DFT results

With r2SCAN+rVV10, we obtain for C15H10BF2N3O2 [P-1] a mean Bader basin volume V_Bader of C of 10.6 Å³, a mean Bader basin volume V_Bader of H of 5.9 Å³, a mean Bader basin volume V_Bader of B of 1.2 Å³, a mean Bader basin volume V_Bader of O of 16.1 Å³, a mean Bader basin volume V_Bader of N of 10.8 Å³ and a mean Bader basin volume V_Bader of F of 16.4 Å³.
Calculations on Cr2SeS3 [P3m1] (at 600 K) with r2SCAN+rVV10 yield a phonon thermal conductivity along the a axis of 25 W/m·K, a κ_L along b of 25 W/m·K and a κ_lat (c axis) of 0.54 W/m·K.
With DFT (r2SCAN), we obtain for tetragonal intermetallic NbAgIn₂ [P4/mmm] a colour parameter L* of 73, a CIE a* of -1, a CIELAB b* of 0.00 and a C* of 1.
Calculations on tetragonal ZrTiSi (zirconium titanium silicide) [P4/nmm] with DFT-PBEsol yield a ρ_0λ within the basal plane of 9.978 10⁻¹⁶ Ω m², a ρ_0λ along c of 20.14 10⁻¹⁶ Ω m² and a Poisson's ratio (Voigt–Reuss–Hill average) of 0.295.
With r2SCAN+rVV10, we obtain for triclinic K₄P₂PtS₈ [P1̄] an electric field gradient V_zz at P of 2.67 ×10²¹ V/m² and an asymmetry parameter η of the P EFG tensor of 0.85.
With DFT-PBEsol, we obtain for rhombohedral B₄MgN₄Sc₅ [R3̄m] a 300 K nanowire resistivity for a square cross section 8 nm on a side of 41.7 μΩ·cm.
With EV93, we obtain for a 2D form of monoclinic Mo₄S₅Se₅W [Cm] (1-layer slab) a theoretical smallest direct gap of 1.578 eV.
Calculations on β-B2O3 [Cmc21] with DFT (r2SCAN) yield a shear modulus G of 171 GPa, a Young's modulus E of 386 GPa, a Poisson's ratio ν of 0.13, a ρ of 3.10 g cm⁻³, a bulk modulus of 170 GPa and a universal anisotropy index A^U of 0.25. In the lab, it shows a density of 3.11 g/cm³ (B2O3-II) and a bulk modulus of 169.9 GPa (XRD equation of state). In the lab, B2O3 (amorphous) shows a shear modulus of 7 GPa, a Young's modulus of 17 GPa and a Poisson's ratio of 0.26 (293 K).
Calculations on rhombohedral BO₂Tl [R3̄c] with DFT (r2SCAN) yield a theoretical minimum direct band gap of 3.34 eV.
Calculations on rhombohedral PbMn₃I₈ (lead manganese iodide) [R3̄m] with r2SCAN+U+rVV10 yield a magnetic transition temperature (MFA) of 12 K, a Curie–Weiss temperature of 2.7 K, a magnon bandwidth of 2.2 meV, a fastest spin-wave speed of 0.48 km/s and a spin-wave velocity along the slowest direction of 0.05 km/s.
Calculations on tetragonal Ba₂PdH₄ (barium palladium hydride) [I4/mmm] with hybrid DFT (HSE06) yield a wavenumber of the lowest-lying optical phonon at the Brillouin zone centre (negative if imaginary) of 68.22 cm^-1.
With r2SCAN+U, we obtain for cubic CoGeNi₄O₈ [F4̄3m] a ρ of 5.92 g cm⁻³ and an E_hull (compound itself excluded from the hull) of 12 meV per atom.
Calculations on tetragonal AtCl₄Rb [I4/mcm] with r2SCAN+rVV10 yield an electric field gradient V_zz at Rb of 1.11 ×10²¹ V/m², an asymmetry parameter η of the Rb EFG tensor of 0.00, a magnitude of e²qQ/h at the Rb site of 3.58 MHz, a highest NQR transition frequency for Rb of 1.79 MHz, an electric field gradient V_zz at At of -417 ×10²¹ V/m² and an asymmetry parameter η of the At EFG tensor of 0.00.
With r2SCAN+U, we obtain for CaVO3 [Pnma] a theoretical minimum direct band gap of 1.56 eV.
Calculations on a defect pair of N on the O site and an interstitial H atom in ZnO (zinc oxide) with PBE0 yield a transition level ε(+/0) measured from the VBM of 0.65 eV.
Calculations on monoclinic AgAuC₄F₁₂O₁₂S₄ [C2/c] with r2SCAN+rVV10 yield an average Bader charge of Ag of 0.83 e, an average Bader charge of Au of 1.38 e, an average Bader charge of C of 1.92 e, an average Bader charge of S of 3.38 e, an average Bader charge of O of -1.29 e and an average Bader charge of F of -0.66 e.
Calculations on cubic BMgO₃Rb [P2₁3] with DFT (r2SCAN) yield a C11 of 92.9 GPa, a C12 of 46.4 GPa and a C44 of 30.5 GPa.
Calculations on trigonal RbPu₂Br₆ (rubidium plutonium bromide) [P3̄1m] with r2SCAN+U yield a cell volume per atom of 41.5 Å3/atom.
With DFT (r2SCAN), we obtain for monoclinic C₂CaCsO₆ [C2/c] an intraband plasma frequency of 0.50 eV, a root-mean-square Fermi velocity of 0.54 ×10⁵ m/s, a figure of merit ρ_0λ of 112 ×10⁻¹⁶ Ω m², a minimum plasma frequency of 0.33 eV, a ħω_p (max) of 0.58 eV and a resistivity scaling figure of merit ρλ for the best axis of 83.9 ×10⁻¹⁶ Ω m².
With DFT (r2SCAN), we obtain for amorphous Hf69Al31 oxide (remark: a learned potential made the glass) a static relative permittivity ε_r of 15.819.
Calculations on tetragonal H₃NaO₃Zn [P4₂bc] with DFT (r2SCAN) yield a cell volume per atom of 9.5 Å3/atom.
With DFT (r2SCAN), we obtain for orthorhombic Y₂Rh₄IrB₄ (yttrium rhodium iridium boride) [Fmmm] a C11 of 404 GPa, a C12 of 118 GPa, a C13 of 111 GPa, a C22 of 324 GPa, a C23 of 160 GPa and a C33 of 384 GPa.
With DFT (r2SCAN), we obtain for orthorhombic intermetallic SrCuIn₅ [Cmcm] a formation energy of -0.28 eV atom⁻¹.
With r2SCAN+U, we obtain for monoclinic Sr₂YWO₆ (strontium yttrium tungsten oxide) [C2/m] a mean Bader basin volume V_Bader of Sr of 16.8 Å³, a mean Bader basin volume V_Bader of Y of 11.9 Å³, a mean Bader basin volume V_Bader of W of 9.6 Å³ and a mean Bader basin volume V_Bader of O of 14.2 Å³.